Calculated properties

| Compound | Symmetry | System | Functional | Remark | Result | experiment |
|---|---|---|---|---|---|---|
| SrZrSO6 | P312 | +1.2% shear strain between [11-20] and [0001] | PBEsol | - | lowest zone-center optical phonon frequency (negative if imaginary) 42.69 cm-1; relative permittivity ε_r (electronic contribution, averaged over directions) 3.764; orientationally averaged refractive index in the long-wavelength limit 1.940 | - |
| chalcopyrite AgAlS2 | No. 122 | - | r²SCAN | - | elastic shear modulus 20.5 GPa; Young's modulus 56.1 GPa; Poisson's ratio σ 0.37; crystallographic density D_x 3.89 g/cm^3; modulus of hydrostatic compression 70.1 GPa; A_U 0.65 | density 3.94 g/cm³ (chalcopyrite) |
| ordered BeTe0.6Se0.4 | No. 119 | V(Te) center, Wyckoff position 4f (0, 0.5, 0.64) | r²SCAN with HSE06 band edges | - | transition level ε(−/2−) measured from the VBM 2.44 eV; transition level ε(−/2−) measured down from the CBM 0.22 eV | - |
| LaHBrI | R3m | at 1.5 GPa | HSE06+D3 | - | lowest zone-center optical phonon frequency (negative if imaginary) 86.00 cm-1 | - |
| VAg4 | No. 12 | - | PET-OMat-S (machine-learned potential) | - | atomic volume 17.4 Å3/atom | - |
| Mg4NbRh5 | No. 123 | (110)-oriented surface, 8.8 Å slab | PET-OMAD-S (machine-learned potential) | - | surface energy σ 1.69 J/m2 | - |
| MgBeSn2As4 | I-4 | - | r²SCAN+rVV10 | - | elastic shear modulus 33.0 GPa; Young's modulus 84.0 GPa; Poisson's ratio σ 0.27; crystallographic density D_x 4.82 g/cm^3; modulus of hydrostatic compression 61.9 GPa; A_U 0.58 | - |
| Y2CdS4 thiospinel | - | for T = 600 K | r²SCAN+rVV10 | - | phonon thermal conductivity 2.7 W/m·K; lattice thermal conductivity κ_pure of isotopically pure material 2.7 W/m·K; lattice contribution to the thermal conductivity with 100 nm grains 1.6 W/m·K; phonon thermal diffusivity 1.7 mm²/s; constant-volume heat capacity 1.61 MJ/(m³ K); heat-capacity-weighted anharmonic linewidth (% of frequency) 3.4 | - |
| HgAu2In4Te8 | No. 111 | - | r²SCAN | - | theoretical direct band gap 1.16 eV | - |
| HfCu4Be | No. 160 | - | r²SCAN | - | CIE L* 85; CIELAB a* (+ red, − green) -1; yellowness (b*) 5; CIELAB chroma C* 5 | - |
| NbMn6Ge6 | No. 191 | - | r²SCAN | metallic, and in good metals electrons carry most of the heat | Pugh ratio (K/G) 1.42; v_l 6.06 km/s; transverse sound velocity 3.65 km/s; mean acoustic wave velocity 4.04 km/s; T_Debye 500 K; minimum lattice thermal conductivity κ_min 1.3 W/m·K | - |
| K4Na2BiP | No. 187 | - | r²SCAN+rVV10 shifted to the HSE06 gap | - | theoretical offset of the absorption onset above the band gap 0.37 eV; absorption threshold for vertical transitions at α = 10 μm⁻¹ 1.96 eV; direct contribution to the absorption coefficient at 589 nm 17 per μm; limiting efficiency of a 0.5-micrometre-thick solar cell based on the direct absorption spectrum 12.6 % | - |
| LaCu4GeP2 | No. 129 | neutral V(P) center, P-rich growth conditions | r²SCAN | - | energy of formation 1.44 eV | - |
| ZnWO4 | No. 15 | (010)-oriented surface, terminated by 2 O over Zn | r²SCAN+rVV10 | - | E_cleav 28.1 meV Å⁻²; directionally averaged tensile surface stress 0.4 N/m | - |
| VPt8 | No. 139 | for T = 600 K | r²SCAN | - | percentage ratio of third-order to harmonic forces under classical thermal sampling 23; percentage contribution of four-phonon processes to the scattering of heat-carrying phonons 11 | - |
| C12H4O2S5 | No. 2 | - | r²SCAN+rVV10 | - | atomic volume 12.7 Å3/atom | volume 13.10 Å³/atom (100 K, diffraction) |
| tetragonal Zn2TiO4 | - | Ti(2p) photoemission peak, reference: titanium, in space group 194 | r²SCAN | - | binding energy with respect to the top of the valence band 455.59 eV; XPS chemical shift 1.79 eV; ΔBE (initial-state contribution) 0.04 eV; screening contribution to the core-level shift 1.75 eV | - |
| Y2Pd4ZnGa3 | No. 115 | - | r²SCAN | - | ε_2^inter(3 eV) 6.4; ε_2^inter(5 eV) 6.8 | - |
| MgCr2Ge4O12 | No. 5 | - | r²SCAN+U | - | Pugh ratio (K/G) 2.25; v_l 6.48 km/s; transverse sound velocity 3.42 km/s; mean acoustic wave velocity 3.83 km/s; T_Debye 501 K; minimum lattice thermal conductivity κ_min 1.4 W/m·K | - |
| Sn5Pb3Si2 | No. 44 | - | PBEsol | - | density of states within about 0.2 eV of the Fermi energy 0.161 states/eV per atom | - |
| SmInN2 | No. 166 | - | HSE06 | 4f levels left out | theoretical VBM–CBM gap 2.34 eV | - |
| Rh2NbIn | No. 225 | - | r²SCAN | - | reflectance at 450 nm 57 %; reflectance at 550 nm 45 %; reflectance at 633 nm 48 %; reflectance at 650 nm 48 % | - |
| Mg2GaPN4 | No. 31 | (010)-oriented surface, terminated by 2 Mg over 2 N, from the bulk band edges | HSE06 | - | surface EA 1.01 eV | - |
| KNaRhCl6 | No. 149 | - | r²SCAN+rVV10 | - | largest local spin moment inside an integration sphere 0.57 Bohr magnetons | - |
| Hf2Ti3Rh | No. 166 | - | r²SCAN | - | elastic shear modulus 52.1 GPa; Young's modulus 139 GPa; Poisson's ratio σ 0.33; crystallographic density D_x 9.30 g/cm^3; modulus of hydrostatic compression 137 GPa; A_U 0.27 | - |
| BaLaCoTaO6 | No. 8 | - | r²SCAN+U | - | mean Bader basin volume V_Bader of Ba 20.7 Å^3; mean Bader basin volume V_Bader of La 18.5 Å^3; mean Bader basin volume V_Bader of Co 9.1 Å^3; mean Bader basin volume V_Bader of Ta 8.8 Å^3; mean Bader basin volume V_Bader of O 12.6 Å^3 | - |
| Tl2CdSiSe4 | I-42m | - | r²SCAN+rVV10 | - | distance to the convex hull 0.0 meV per atom; crystal binding energy relative to isolated atoms 3.31 eV/atom; crystallographic density D_x 6.74 g/cm^3; formation energy with SOC -0.564 eV/atom | - |
| SiP | No. 10 | - | r²SCAN | - | ΔH_f -0.13 eV/atom | SiP (Cmc21): formation enthalpy -15 kcal/mol, or -0.325 eV/atom |
| LaYFe2Si4 | No. 6 | - | r²SCAN | - | NN Fe–Si separation 2.27 Å; NN Y–Si separation 2.93 Å; NN La–Si separation 3.02 Å | - |
| Pd2As | No. 36 | - | r²SCAN | metallic, and in good metals electrons carry most of the heat | electronic thermal conductivity from the Wiedemann–Franz law at 300 K 8.7 W/m·K; Pugh ratio (K/G) 3.98; v_l 4.06 km/s; transverse sound velocity 1.76 km/s; mean acoustic wave velocity 1.99 km/s; T_Debye 237 K; minimum lattice thermal conductivity κ_min 0.68 W/m·K | - |
| K2LiGdCl6 | Fm-3m | - | r²SCAN+rVV10 | - | avg. Bader charge (K) 0.90 e; avg. Bader charge (Li) 0.91 e; avg. Bader charge (Gd) 2.07 e; avg. Bader charge (Cl) -0.80 e | - |
| γ-BaP2O6 | - | - | r²SCAN | - | maximum phonon frequency 1310 cm-1; highest zone-center longitudinal optical phonon frequency 1310 cm-1; phonon band centre 494 cm-1; Θ_D from the first moment of the phonon DOS 948 K; width of the widest forbidden frequency range between phonon bands 89 cm-1; vibrational energy at 0 K 91.9 meV per atom | - |